Computed values

formula; symmetry; system; functional; average volume per atom [A^3/atom]; observed
InP; -; at 3 GPa; GGA-PBEsol; 24; InP (F-43m) at ambient pressure: volume 25.41 Å³/atom (diffraction)
SiS₂; P3₂21; -; SCAN; 21; SiS2 (I-42d): volume 21.34 Å³/atom (diffraction)
NaTaB₂O₆; Cm; -; HSE06 hybrid DFT; 13; -
KCuFe₂Se₄; P2; -; r2SCAN+rVV10; 26; -